monoclinic BaGeAs2O8 in C2/m, no. 12, point defect V_O^{0} (site 1 of 3), 36-atom supercell by r2SCAN+rVV10 -> computed widest DOS gap near the Fermi level EF 3.024 eV, computed gap between the highest occupied and lowest unoccupied levels 3.024 eV
V2O5 in C2/m, Cl substituting for O (3-fold site), 1 in 20 by r2SCANh (remark: doubtful: the cell isn't fully relaxed) -> computed widest DOS gap near the Fermi level EF 1.560 eV, computed gap between the highest occupied and lowest unoccupied levels 1.421 eV, total spin moment per cell 1 μ_B, largest single-site spin moment (m_max) 0.696 μ_B [expt.: undoped V2O5 (Pmmn): optical gap 2.31 eV (powder, diffuse reflectance)]